DFT results

EAM (force field) gives Ag3 Pt1 in Pmmm a G_Hill of 42.32 GPa, an isotropic Young's modulus in the Voigt–Reuss–Hill (VRH) scheme of 115.0 GPa, a ν_H of 0.358, an isotropic aggregate V_P of 3.765 km/s, a polycrystalline transverse sound velocity of 1.771 km/s and a Θ_D (elastic) of 235.7 K.
Experiment gives Sr3SbN (Pm-3m) a band gap of 1.15 eV (powder, diffuse reflectance). HSE06 gives antiperovskite Sr3SbN in Pm-3m a theoretical minimum direct band gap of 0.96 eV, a theoretical density of 4.77 g/cm3 and a signed distance to the hull of all other phases (positive above) of -117 meV per atom.
In the lab, In1 Se1 (R3m) shows a band gap of 1.26 eV (γ, single crystal, 300 K, direct). HSE06 with spin-orbit coupling predicts that In1 Se1 in R3m has a uniaxial spin fraction at the CB edge (HSE06) of 50 %, a spin splitting at the bottom of the conduction band with the HSE06 hybrid functional of 0.000 meV, a bandgap calculated using HSE06 with SOC of 1.11 eV, a uniaxial share of the spin texture around the valence band maximum, calculated with HSE06 of 50 %, a VBM spin splitting (HSE06) of 3 meV and a Rashba parameter at the conduction band minimum (HSE06) of 0.07 eV Å.
r²SCAN gives wurtzite InN (+3% equibiaxial strain in (0001)) a strain energy per atom of 21.05 meV per atom and an average in-plane normal stress (+ tensile, − compressive) of 7.049 GPa.
PBE predicts that Al1 In1 Mg1 O4 in R3m (at p = 4.5 GPa) has a static dielectric constant κ of 9.
r²SCAN gives C1 Co1 O5 Sr2 in Ima2 an atomic volume of 13 Å³ per atom.
Measurements on BN (P63mc) find a longitudinal speed of sound of 16000 m/s (wurtzite, orientational average, inelastic X-ray scattering) and a transverse speed of sound of 11450 m/s, or 11.45 km/s (wurtzite, orientational average, inelastic X-ray scattering). Measurements on BN (F-43m) find a Poisson's ratio of 0.12 (single crystal, dense-aggregate value from single-crystal elastic constants). PBEsol gives wurtzite BN an elastic constant C33 of 1052 GPa, an elastic constant C44 of 332.8 GPa, an ω_max(Γ) of the simulation cell of 1144 cm-1, a ν_H of 0.123, an isotropic aggregate V_P of 16.09 km/s and a polycrystalline transverse sound velocity of 10.55 km/s.
r²SCAN predicts that Ag1 I1 K2 O6 in Cmmm has a theoretical density of 4.69 g/cm3, a signed distance to the hull of all other phases (positive above) of 97 meV per atom and a cohesive energy (E_coh) of 3.05 eV per atom.
GFN1-xTB (tight binding) predicts that SnSi5C6 in Cm (remark: without LO-TO splitting) has a highest phonon wavenumber at q = 0 (without LO–TO splitting) of 849 cm-1.
r2SCAN+rVV10 gives Cu1 La1 Sb2 in P4/nmm a net magnetization of 0.0 μ_B/atom.
PBEsol gives Al2 B1 Ga1 N4 in I-42m a ΔH_f of -1.1 eV per atom.
r2SCANh gives Ba1 Li1 P7 in P213 a net magnetization of 0.0 μ_B/atom.
r2SCAN+U predicts that CoMnO2 in Fd-3m has an atomic volume of 10 Å³ per atom.
r2SCAN+rVV10 predicts that KNa(BH4)2 in P-4m2 has a net magnetization of 0.0 μ_B/atom.
As measured, Au2HfIn (Fm-3m) has a volume of 17.28 Å³/atom (diffraction). r²SCAN gives Heusler Au2HfIn an atomic volume of 19 Å³ per atom.
r²SCAN gives Ca1 Fe2 P2 in I4/mmm (spin polarization neglected) a theoretical density of 4.94 g/cm3, a cohesive energy (E_coh) of 4.37 eV per atom and a density of states at the Fermi energy of 0.338 per eV per atom.
PBEsol gives In1 Ni2 Sc1 in Fm-3m an elastic constant C44 of 79.87 GPa, a ν_H of 0.311, an isotropic aggregate V_P of 5.234 km/s, a polycrystalline transverse sound velocity of 2.743 km/s and a Θ_D (elastic) of 372.0 K.
r²SCAN gives Mg2PdIn2 in P4/mmm (wavelength: 633, thickness: 10) a CIE 1976 colour parameter b* of 7, a CIE 1976 a,b chroma of 7, a flat-surface solar absorptance of 16 %, a luminous transmittance in daylight (10 nm film) of 22 %, a photon-energy span of the hyperbolic band of 0.00 eV and an absolute reflectance anisotropy between polarizations at 633 nm of 2 points.
phonons alone in r2SCAN, at 300 K predicts that YbZnGe in P63mc has an electron MFP at 300 K from r²SCAN of 17.1 nm.
r²SCAN predicts that Mg1 Na1 O4 V1 in Cmcm (remark: without LO-TO splitting) has a highest phonon wavenumber at q = 0 (without LO–TO splitting) of 943 cm-1.
PW91 predicts that Ge9 Si1 in R3m (+2% [11-20] uniaxial strain) (remark: doubtful: the gap is so narrow that the bands may be crossed or inverted) has a theoretical VBM–CBM gap of 0.1 eV.
r2SCAN+rVV10 gives Br3 N1 W1 in Cmc21 an incompressibility of 13 GPa.
PBEsol+DMFT at 600 K with a fixed double counting gives Co2 Ge1 Li1 in Fm-3m (double counting: fixed, kelvin: 600) a magnetic-ion share of the DMFT DOS at the gap edge where that share is smaller (0 if gapless or if a wide band sets the gap) of 0.0 %.
r²SCAN predicts that Ba1 Ge1 Rh2 Sn1 in P4/nmm has a net magnetization of 0.0 μ_B/atom.
r²SCAN gives Ba1 C1 O3 in R3m (+4.5% [0001] uniaxial strain) (remark: doubtful) an effective mass of electrons of 0.88 m₀.
HSE06@PBE gives Al1 N2 Y1 in P3m1 (+1.5% equibiaxial strain in (0001)) a theoretical VBM–CBM gap of 2.9 eV.
r2SCAN+rVV10 gives O4 S1 Zn2 in P2/c (+1.5% equibiaxial strain in (001)) a theoretical VBM–CBM gap of 2.9 eV.
r2SCAN+rVV10 predicts that Ag1 Cs2 I1 in Fm-3m has a net magnetization of 0.0 μ_B/atom.
LDA predicts that an atomically thin sheet of alpha-GeSe (layer count 1) has a cleavage energy of 0.4 J m⁻².
r2SCAN, for the best-conducting or the mean polarisation gives BaNi2S2 in I4/mmm a lowest plasmon energy for the electric field along the most conductive direction or averaged over directions of 13.11 eV.
HSE06@PBE gives C1 Ca1 N2 in R-3m (at p = 2 GPa) a theoretical smallest direct gap of 5.715 eV.
r2SCAN+U predicts that Li1 Mn2 O8 Ti3 in C2/m has a theoretical VBM–CBM gap of 0.5 eV.